First-principles data

Task: estimate the r²SCAN+rVV10 result for ZnInGaTe2Se2 (C2).
Answer: average frequency weighted by the Zn partial VDOS 139 cm-1, average frequency weighted by the In partial VDOS 121 cm-1, average frequency weighted by the Ga partial VDOS 170 cm-1, average frequency weighted by the Te partial VDOS 111 cm-1 and average frequency weighted by the Se partial VDOS 145 cm-1

Task: estimate the r²SCAN result for rhombohedral KScS2 (R-3m).
Answer: average frequency weighted by the K partial VDOS 133 cm-1, average frequency weighted by the Sc partial VDOS 203 cm-1 and average frequency weighted by the S partial VDOS 227 cm-1

Q: What does r²SCAN give for LaPO4 (P6222)?
A: The average frequency weighted by the La partial VDOS is 136 cm-1, the average frequency weighted by the P partial VDOS is 643 cm-1 and the average frequency weighted by the O partial VDOS is 487 cm-1.

Task: estimate the r²SCAN result for Ca3Ga3SbSi2O14 (P321).
Answer: average frequency weighted by the Ca partial VDOS 187 cm-1, average frequency weighted by the Ga partial VDOS 252 cm-1, average frequency weighted by the Sb partial VDOS 246 cm-1, average frequency weighted by the Si partial VDOS 588 cm-1 and average frequency weighted by the O partial VDOS 481 cm-1

Task: estimate the r²SCAN result for Cs2KAgF6 (Fm-3m).
Answer: average frequency weighted by the Cs partial VDOS 55 cm-1, average frequency weighted by the K partial VDOS 165 cm-1, average frequency weighted by the Ag partial VDOS 197 cm-1 and average frequency weighted by the F partial VDOS 220 cm-1

Q: What does r²SCAN give for trigonal Ca10(PO4)6Te (P-3)?
A: The average frequency weighted by the Ca partial VDOS is 205 cm-1, the average frequency weighted by the P partial VDOS is 640 cm-1, the average frequency weighted by the O partial VDOS is 490 cm-1 and the average frequency weighted by the Te partial VDOS is 109 cm-1.

Task: estimate the r²SCAN result for K2Be(C2O4)2 (Pnma).
Answer: average frequency weighted by the K partial VDOS 125 cm-1, average frequency weighted by the Be partial VDOS 711 cm-1, average frequency weighted by the C partial VDOS 963 cm-1 and average frequency weighted by the O partial VDOS 513 cm-1

Q: What does r²SCAN give for HfS2 (Fd-3m)?
A: The average frequency weighted by the Hf partial VDOS is 110 cm-1 and the average frequency weighted by the S partial VDOS is 259 cm-1.

Task: estimate the r²SCAN result for cubic MgSi23 (Pm-3n).
Answer: average phonon frequency 309 cm-1, T_D derived from the average phonon frequency 593 K, maximum phonon gap 0 cm-1, zero-point energy correction 57.5 meV atom⁻¹ and mass-specific isochoric heat capacity at 298 K 0.728 kJ/(kg K)

Q: What does r²SCAN+U give for monoclinic Li2CrCl4 (C2/c)?
A: The average frequency weighted by the Li partial VDOS is 268 cm-1, the average frequency weighted by the Cr partial VDOS is 177 cm-1 and the average frequency weighted by the Cl partial VDOS is 163 cm-1.

Q: What does r²SCAN+rVV10 give for monoclinic Rb3KTl2Cl6 (C2/m)?
A: The average frequency weighted by the Rb partial VDOS is 77 cm-1, the average frequency weighted by the K partial VDOS is 113 cm-1, the average frequency weighted by the Tl partial VDOS is 42 cm-1 and the average frequency weighted by the Cl partial VDOS is 115 cm-1.

Task: estimate the r²SCAN+U+rVV10 result for monoclinic Ni(NO3)2·2H2O (P2_1/c).
Answer: average frequency weighted by the Ni partial VDOS 215 cm-1, average frequency weighted by the N partial VDOS 941 cm-1, average frequency weighted by the H partial VDOS 1686 cm-1 and average frequency weighted by the O partial VDOS 487 cm-1

Q: What does r²SCAN give for rhombohedral Gd3YO6 (R-3)?
A: The average frequency weighted by the Gd partial VDOS is 143 cm-1, the average frequency weighted by the Y partial VDOS is 203 cm-1 and the average frequency weighted by the O partial VDOS is 386 cm-1.

Q: What does r²SCAN give for MgGaF5 (C2221)?
A: The average frequency weighted by the Mg partial VDOS is 335 cm-1, the average frequency weighted by the Ga partial VDOS is 256 cm-1 and the average frequency weighted by the F partial VDOS is 329 cm-1.

Q: What does r²SCAN give for rhombohedral Mn3TiSe6 (R3)?
A: The average frequency weighted by the Mn partial VDOS is 159 cm-1, the average frequency weighted by the Ti partial VDOS is 159 cm-1 and the average frequency weighted by the Se partial VDOS is 128 cm-1.

Task: estimate the r²SCAN result for eta-Nb3Fe3N (Fd-3m).
Answer: average frequency weighted by the Nb partial VDOS 180 cm-1, average frequency weighted by the Fe partial VDOS 221 cm-1 and average frequency weighted by the N partial VDOS 531 cm-1

Q: What does r²SCAN+rVV10 give for cubic Au3TaTe4 (P-43m)?
A: The average frequency weighted by the Au partial VDOS is 72 cm-1, the average frequency weighted by the Ta partial VDOS is 131 cm-1 and the average frequency weighted by the Te partial VDOS is 126 cm-1.

Q: What does r²SCAN+U give for NiMnO2(OH) (Cmc21)?
A: The average frequency weighted by the Ni partial VDOS is 232 cm-1, the average frequency weighted by the Mn partial VDOS is 281 cm-1, the average frequency weighted by the O partial VDOS is 457 cm-1 and the average frequency weighted by the H partial VDOS is 1658 cm-1.

Task: estimate the r²SCAN result for tetragonal CaSnO2S (P4mm).
Answer: average frequency weighted by the Ca partial VDOS 213 cm-1, average frequency weighted by the Sn partial VDOS 193 cm-1, average frequency weighted by the O partial VDOS 427 cm-1 and average frequency weighted by the S partial VDOS 227 cm-1

Task: estimate the r²SCAN result for orthorhombic Ba2AgF8 (Immm).
Answer: average frequency weighted by the Ag partial VDOS 196 cm-1, average frequency weighted by the Ba partial VDOS 102 cm-1 and average frequency weighted by the F partial VDOS 249 cm-1

Task: estimate the r²SCAN result for monoclinic NbSb3O8 (Pc).
Answer: average frequency weighted by the Nb partial VDOS 253 cm-1, average frequency weighted by the Sb partial VDOS 180 cm-1 and average frequency weighted by the O partial VDOS 431 cm-1

Task: estimate the r²SCAN result for HoCoC2 (Amm2).
Answer: average frequency weighted by the Ho partial VDOS 118 cm-1, average frequency weighted by the Co partial VDOS 243 cm-1 and average frequency weighted by the C partial VDOS 628 cm-1

Task: estimate the r²SCAN result for orthorhombic tantalum hemicarbide (Pnma).
Answer: average frequency weighted by the Ta partial VDOS 161 cm-1 and average frequency weighted by the C partial VDOS 647 cm-1

Q: What does r²SCAN+rVV10 give for Ba2AlSbSe5 (Cmc21)?
A: The average frequency weighted by the Ba partial VDOS is 86 cm-1, the average frequency weighted by the Al partial VDOS is 292 cm-1, the average frequency weighted by the Sb partial VDOS is 100 cm-1 and the average frequency weighted by the Se partial VDOS is 124 cm-1.

Q: What does r²SCAN give for monoclinic sodium yttrium pyrophosphate (P2_1)?
A: The average frequency weighted by the Na partial VDOS is 162 cm-1, the average frequency weighted by the Y partial VDOS is 187 cm-1, the average frequency weighted by the P partial VDOS is 647 cm-1 and the average frequency weighted by the O partial VDOS is 507 cm-1.

Task: estimate the r²SCAN+U+rVV10 result for trigonal ferric chloride (P312).
Answer: average frequency weighted by the Fe partial VDOS 187 cm-1 and average frequency weighted by the Cl partial VDOS 187 cm-1

Q: What does r²SCAN give for Ruddlesden–Popper NaLaTiO4?
A: The average frequency weighted by the Na partial VDOS is 145 cm-1, the average frequency weighted by the La partial VDOS is 139 cm-1, the average frequency weighted by the Ti partial VDOS is 360 cm-1 and the average frequency weighted by the O partial VDOS is 382 cm-1.

Task: estimate the r²SCAN result for orthorhombic scandium tantalate (Pnc2).
Answer: average frequency weighted by the Sc partial VDOS 276 cm-1, average frequency weighted by the Ta partial VDOS 177 cm-1 and average frequency weighted by the O partial VDOS 456 cm-1

Task: estimate the r²SCAN result for Sr2RhO4 (I41/acd).
Answer: average phonon frequency 281 cm-1, T_D derived from the average phonon frequency 540 K, maximum phonon gap 25 cm-1, zero-point energy correction 52.3 meV atom⁻¹ and mass-specific isochoric heat capacity at 298 K 0.427 kJ/(kg K)
In the lab, it shows a Debye temperature of 440 K (roughly, from the low-temperature heat capacity, on a single crystal).